tetragonal TiRhPt₂ (P4/mmm); r2SCAN; reflectance at 450 nm: 72 %; reflectance at 550 nm: 63 %; reflectance at 633 nm: 64 %; reflectance at 650 nm: 64 %
trigonal Ti₃PtS₈ (P3̄m1); r2SCAN+D3(BJ); atomic volume: 19 A^3/atom
orthorhombic V₂Fe₄GeSi (Pmmm); r2SCAN; calculated density: 7.25 g/cm³; decomposition energy ΔE_d (compound minus competing phases): 39 meV per atom; cohesion energy: 4.82 eV per atom; DOS(E_F): 0.62 per eV per atom
tetragonal Cr₂FeZnN (P4/mmm); r2SCAN; unscreened free-electron (Drude) plasma energy: 2.64 eV; lowest principal unscreened plasma frequency: 0.66 eV; lowest plasmon frequency: 14.17 eV; solar energy absorption of an opaque layer: 49 %; visible transmittance T_vis at a film thickness of 10 nm: 29 %; spectral width of the indefinite-permittivity range: 0.09 eV
tetragonal CuPN₂ (I4̄2d), silver at the copper position, in equilibrium with the phases into which the crystal would decompose; r2SCAN with HSE06 band edges; E_f(q = +1, E_F = E_VBM): 0.91 eV; E_f(q = 0, E_F = E_VBM): 1.01 eV
ilmenite-type MgGeO₃ (R3̄), +3% biaxial strain in the (10-10) plane; OFR2; atomic volume: 10 A^3/atom [measured: unstrained MgGeO3 (R-3): volume 9.67 Å³/atom (diffraction)]
Y2MnAsO8 (I-4m2); HSE06; unit cell dimension a: 7.087 Å; lattice constant c: 6.235 Å
AgBSe2 (I-42d); r2SCANh; calculated minimum direct band gap: 2.69 eV; calculated density: 6.03 g/cm³; decomposition energy ΔE_d (compound minus competing phases): 46 meV per atom
rhombohedral Sc₂Ni₁₇ (R3̄m); r2SCAN; enthalpy of formation: -0.1 eV per atom
orthorhombic ThTeS (Pnma); r2SCAN+rVV10; m*_DOS (electrons): 0.85 mₑ; electron effective density of states (Nc) at 300 K: 2e+19 cm^-3; E_CB2 − E_CB1: 0.71 eV; effective mass of holes: 0.48 mₑ; DOS effective mass m*_DOS (holes): 0.50 mₑ; effective density of states in the valence band at 300 K: 8.9e+18 cm^-3
SrAl2 (Imma); r2SCAN; average Bader charge of Sr: 1.26 e; average Bader charge of Al: -0.63 e
rhombohedral Sr₂Ti₇O₁₆ (R3̄), hole carriers; HSE06 + SOC; S (300 K, doping 1e+18 cm⁻³): 706 μV/K; S (300 K, doping 1e+19 cm⁻³): 508 μV/K; S (300 K, doping 1e+20 cm⁻³): 314 μV/K; S (300 K, doping 1e+21 cm⁻³): 143 μV/K
trigonal Ge₂SSe₂Te (P3m1), on the lattice of Zr2SSe2Te; rVV10; electronic density of states near the Fermi level (within about 0.2 eV): 0.616 states/eV per atom
ZrOTe (P4/nmm), electrons; r2SCAN + SOC (remark: The undoped crystal's own electrons and holes change the coefficient by 10 μV/K or more up to 10¹⁸ per cm³ at 600 K and up to 10²⁰ at 900 K, and the second set's often at heavier doping and lower temperature too. Those values, of which some even have their sign reversed, hang on the gap, and on giving electrons and holes the same relaxation time. r2SCAN usually makes a gap too narrow. HSE06 gives these bands a gap of 1.04 eV); maximum PF/τ at 300 K: 19 ×10¹⁰ W/(m K² s); maximum PF/τ at 600 K: 48 ×10¹⁰ W/(m K² s); maximum PF/τ at 900 K: 70 ×10¹⁰ W/(m K² s)
monoclinic Rb₃K₂NaBr₆ (C2/m); r2SCAN; non-SOC r2SCAN band gap: 4.94 eV
NaSmS2 (R-3m), at 300 K; r2SCAN; median phonon MFP for thermal transport: 19 nm; median heat-carrier speed: 2.4 km/s; median τ of heat-carrying phonons: 7.5 ps